According to r2SCAN+rVV10, rhombohedral CaAuSb in R3m has an energy above the convex hull of 57 meV atom⁻¹, an E_coh of 3.79 eV/atom, a DOS(EF) of 0.17 per eV per atom, a Sommerfeld parameter γ from the bare DOS at EF of 1.20 mJ/(mol K²), a ρ_calc of 7.75 g/cm^3 and an E_form (SOC) of -0.860 eV/atom.
According to r2SCAN, orthorhombic LaMgZn₅ in Pnma has an energy above the convex hull of 0.0 meV atom⁻¹, an E_coh of 2.18 eV/atom, a DOS(EF) of 0.41 per eV per atom, a Sommerfeld parameter γ from the bare DOS at EF of 6.72 mJ/(mol K²) and a ρ_calc of 6.41 g/cm^3.
According to r2SCAN+rVV10, a-HfScON (31.5 at.% Hf, 3.1 at.% Sc, 60.8 at.% O and 4.6 at.% N) (remark: a learned potential made the glass) has a phonon entropy at 300 K of 2.43 k_B per atom and a zero-point vibrational energy of 67.6 meV atom⁻¹.
At the PBEsol+DMFT level, tetragonal TiSe₂ in P4₂/mnm shows a γ of 0.555 mJ/(mol K²).
According to r2SCAN, ScNi4Ga2Al in R-3m has an energy above the convex hull of 58 meV atom⁻¹, an E_coh of 4.52 eV/atom, a DOS(EF) of 0.47 per eV per atom, a Sommerfeld parameter γ from the bare DOS at EF of 8.80 mJ/(mol K²) and a ρ_calc of 7.31 g/cm^3.
According to r2SCAN, tetragonal NbCo₅Ga₄ in P4/mmm has an energy above the convex hull of 67 meV atom⁻¹, an E_coh of 4.33 eV/atom, a DOS(EF) of 0.32 per eV per atom, a Sommerfeld parameter γ from the bare DOS at EF of 7.5 mJ/(mol K²) and a ρ_calc of 8.99 g/cm^3.
According to r2SCAN, tetragonal Cr₃Mn in P4/mmm has an energy above the convex hull of 29 meV atom⁻¹, an E_coh of 3.39 eV/atom, a DOS(EF) of 0.47 per eV per atom, a Sommerfeld parameter γ from the bare DOS at EF of 4.44 mJ/(mol K²) and a ρ_calc of 6.49 g/cm^3.
Experiment gives Ga2O3 (R-3c) a linear thermal expansion coefficient of 11 10⁻⁶/K (α (corundum), powder, along c). Experiment gives Ga2O3 (C2/m) a standard entropy of 85 J/(mol K) (298.15 K, evaluated compilation). Experiment gives Ga2O3 (monoclinic, C2/m) a heat capacity of 92.11 J/(mol K) (298 K). According to PET-OMAD-S (machine-learned potential), alpha-Ga₂O₃ has a lowest zone-center optical phonon frequency (negative if imaginary) of 145.7 cm^-1, a direction-averaged CLTE at 300 K of 7.344 10⁻⁶/K, a Grüneisen γ(300 K) of 1.434, a Cp (300 K) of 95.35 J/(mol K) and an entropy at 298.15 K of 85.00 J/(mol K).
According to r2SCAN, tetragonal LaMgPdGe₂ in I4̄m2 has an energy above the convex hull of 0.0 meV atom⁻¹, an E_coh of 4.32 eV/atom, a DOS(EF) of 0.27 per eV per atom, a Sommerfeld parameter γ from the bare DOS at EF of 3.15 mJ/(mol K²) and a ρ_calc of 6.79 g/cm^3.
According to PBEsol+DMFT, trigonal Mo₂CrRuN₄ in P3m1 has a γ of 17.648 mJ/(mol K²).
As measured, TiB (Pnma) has a linear thermal expansion coefficient of 8.6 10⁻⁶/K and a standard entropy of 24.24 J/(mol K) (298 K). At the r2SCAN level, Bf-TiB shows a lowest zone-center optical phonon frequency (negative if imaginary) of 314.6 cm^-1, a direction-averaged CLTE at 300 K of 5.745 10⁻⁶/K, a Grüneisen γ(300 K) of 1.313, a Cp (300 K) of 36.16 J/(mol K) and an entropy at 298.15 K of 27.60 J/(mol K).
At the r2SCAN level, MgCdS2 in P-4m2 shows a phonon entropy Sph(50 K) of 16.4 J/(mol K), a phonon entropy Sph(100 K) of 42.0 J/(mol K), a phonon entropy Sph(200 K) of 88.4 J/(mol K), a phonon entropy Sph(298 K) of 122.8 J/(mol K), a phonon entropy Sph(600 K) of 188.4 J/(mol K) and a phonon entropy Sph(1000 K) of 238.8 J/(mol K).
At the r2SCAN level, hexagonal Ti₃FeAl₃Si₂ in P6̄2m shows an energy above the convex hull of 105 meV atom⁻¹, an E_coh of 4.80 eV/atom, a DOS(EF) of 0.58 per eV per atom, a Sommerfeld parameter γ from the bare DOS at EF of 12.42 mJ/(mol K²) and a ρ_calc of 4.22 g/cm^3.
According to r2SCAN, harmonic, at constant volume, Sr2LaSbO6 in P21/c has a harmonic heat capacity CV at 298 K (r2SCAN) of 205 J/(mol K).
Experiment gives LaSn3 (AuCu3 type, Pm-3m) a Sommerfeld coefficient of 11 mJ/(mol K²). According to Eliashberg theory (on r2SCAN's linear response, with PBEsol's spin-orbit correction), rhombohedral LaSn₃ in R3̄m (spin-orbit: if heavy) has a superconducting critical temperature Tc (isotropic Migdal–Eliashberg, r2SCAN, with any spin–orbit coupling correction) of 3.1 K, an anisotropic Eliashberg Tc (r2SCAN, with any spin-orbit correction) of 3.1 K, a λep (r2SCAN, with any SOC correction) of 0.79, an ω_log (r2SCAN, with any SOC correction) of 7.7 meV, a γ (r2SCAN, with SOC correction if any) of 8.48 mJ/(mol K²) and a clean-limit London penetration depth (r2SCAN, with any spin-orbit correction) of 61 nm.
According to PBEsol+DMFT, rhombohedral Ru₃Co₂Ni₂ in R3̄m has a γ of 41.244 mJ/(mol K²).
According to harmonic phonons (r2SCAN+U, with PBEsol+U's Born charges), trigonal Th₂NpO₆ in P3̄m1 has a r2SCAN+U top-to-bottom frequency ratio of the first phonon gap (1 if gapless) of 1.08, a zero-point vibrational energy (ZPVE) calculated with r2SCAN+U of 55.5 meV atom⁻¹, a vibrational contribution to the entropy at T = 298 K from r2SCAN with a Hubbard U correction of 202.5 J/(mol K) and a harmonic lattice specific heat at T = 298 K at the r²SCAN+U level of 184.5 J/(mol K).
At the r2SCAN level, monoclinic SbP₅ in P2₁/m shows an E_coh of 3.15 eV/atom, a DOS(EF) of 0.10 per eV per atom, a Sommerfeld parameter γ from the bare DOS at EF of 1.44 mJ/(mol K²), a ρ_calc of 3.55 g/cm^3 and an E_form (SOC) of 0.096 eV/atom.
At the r2SCAN level, hexagonal TiTaGaC in P6̄m2 shows an energy above the convex hull of 0.0 meV atom⁻¹, an E_coh of 6.54 eV/atom, a DOS(EF) of 0.29 per eV per atom, a Sommerfeld parameter γ from the bare DOS at EF of 2.76 mJ/(mol K²), a ρ_calc of 9.33 g/cm^3 and an E_form (SOC) of -0.764 eV/atom.
According to r2SCAN, orthorhombic In₃Ga₈ in Immm has an energy above the convex hull of 71 meV atom⁻¹, an E_coh of 2.65 eV/atom, a DOS(EF) of 0.35 per eV per atom, a Sommerfeld parameter γ from the bare DOS at EF of 9.2 mJ/(mol K²) and a ρ_calc of 6.37 g/cm^3.
At the a learned potential, harmonic, at constant volume, without any electrons' part, on a structure that the potential relaxed and DFT didn't level, tetragonal ScTaCN in P4/nmm shows a MLIP harmonic CV(298 K) of 72.4 J/(mol K).
At the PBEsol+DMFT level, monoclinic V₂Sn₃S₁₀ in C2/m shows a γ of 18.78 mJ/(mol K²).
According to r2SCAN, orthorhombic Sc₂ZrZn₈ in Immm has an energy above the convex hull of 64 meV atom⁻¹, an E_coh of 2.62 eV/atom, a DOS(EF) of 0.48 per eV per atom, a Sommerfeld parameter γ from the bare DOS at EF of 12.5 mJ/(mol K²) and a ρ_calc of 6.53 g/cm^3.
Measurements on Na2O2 (P-62m) find a standard entropy of 95 J/(mol K) (hexagonal, 298 K). At the r2SCAN level, hexagonal Na₂O₂ in P6̄2m shows a phonon entropy Sph(50 K) of 3.2 J/(mol K), a phonon entropy Sph(100 K) of 18.8 J/(mol K), a phonon entropy Sph(200 K) of 58.0 J/(mol K), a phonon entropy Sph(298 K) of 89.2 J/(mol K), a phonon entropy Sph(600 K) of 152.0 J/(mol K) and a phonon entropy Sph(1000 K) of 201.2 J/(mol K).
At the r2SCAN level, hexagonal Os₂B₃ in P6₃/mmc shows a lowest zone-center optical phonon frequency (negative if imaginary) of 93.21 cm^-1, a direction-averaged CLTE at 300 K of 4.282 10⁻⁶/K, a linear thermal expansivity normal to the c-axis at 300 K of 5.023 10⁻⁶/K, an αc at 300 K of 2.800 10⁻⁶/K, a Grüneisen γ(300 K) of 1.553 and a Cp (300 K) of 84.60 J/(mol K).
According to PBEsol+DMFT, tetragonal Mn₂W in I4/mmm has a γ of 91.17 mJ/(mol K²).
At the PBEsol+DMFT level, cubic Ni₂AuIn in Fm3̄m shows a γ of 7.752 mJ/(mol K²).
According to r2SCAN, hexagonal Nb₄AuSiC₂ in P6̄m2 has an energy above the convex hull of 100 meV atom⁻¹, an E_coh of 6.66 eV/atom, a DOS(EF) of 0.48 per eV per atom, a Sommerfeld parameter γ from the bare DOS at EF of 9.04 mJ/(mol K²), a ρ_calc of 8.88 g/cm^3 and an E_form (SOC) of -0.534 eV/atom.
At the r2SCAN, harmonic, at constant volume level, PdSn2 in Fm-3m shows a harmonic heat capacity CV at 298 K (r2SCAN) of 72.9 J/(mol K).
According to r2SCAN, monoclinic IrSbP in P2₁/c has a phonon entropy Sph(50 K) of 5.4 J/(mol K), a phonon entropy Sph(100 K) of 22.8 J/(mol K), a phonon entropy Sph(200 K) of 57.0 J/(mol K), a phonon entropy Sph(298 K) of 82.2 J/(mol K), a phonon entropy Sph(600 K) of 131.4 J/(mol K) and a phonon entropy Sph(1000 K) of 168.9 J/(mol K).
According to r2SCAN, orthorhombic YAuGa in Pnma has an energy above the convex hull of 11 meV atom⁻¹, an E_coh of 4.37 eV/atom, a DOS(EF) of 0.39 per eV per atom, a Sommerfeld parameter γ from the bare DOS at EF of 2.73 mJ/(mol K²), a ρ_calc of 9.58 g/cm^3 and an E_form (SOC) of -0.940 eV/atom.
According to r2SCAN, hexagonal Hf₃Ta₂Ga₃ in P6₃/mcm has an energy above the convex hull of 0.0 meV atom⁻¹, an E_coh of 5.95 eV/atom, a DOS(EF) of 0.35 per eV per atom, a Sommerfeld parameter γ from the bare DOS at EF of 6.56 mJ/(mol K²), a ρ_calc of 12.58 g/cm^3 and an E_form (SOC) of -0.508 eV/atom.